At the DFT-r2SCAN level, Ba5Tm8Zn4O21 (space group I4/m, #87) shows a V/N of 13.7 Å³ per atom. As measured, Ba5Tm8Zn4O21 (I4/m) has a volume of 13.96 Å³/atom (diffraction).

According to DFT-r2SCAN, Th2Zn17 (space group R-3m, #166) has a per-atom electron population of the occupied Th(6d) states of 4.2, a centroid of the occupied Th 6d PDOS (EF = 0) of -2.50 eV, a per-atom electron population of the occupied Th(5f) states of 0.5, a centroid of the occupied Th 5f PDOS (EF = 0) of -1.61 eV, a per-atom electron population of the occupied Zn(3d) states of 10 and a centroid of the occupied Zn 3d PDOS (EF = 0) of -7.88 eV.

At the DFT-HSE06 level, a native O interstitial in GaAlO3 (space group R32, #155) shows a (1+/0) defect level above the top of the valence band of 1.34 eV, a (1+/0) defect level below the bottom of the conduction band of 4.69 eV, a (0/2-) defect level above the top of the valence band of 3.90 eV and a (0/2-) defect level below the bottom of the conduction band of 2.13 eV.

At the DFT-r2SCAN level, Sc6Ni18Ge11 (space group Immm, #71) shows a Fermi-level density of states of 0.45 per eV per atom.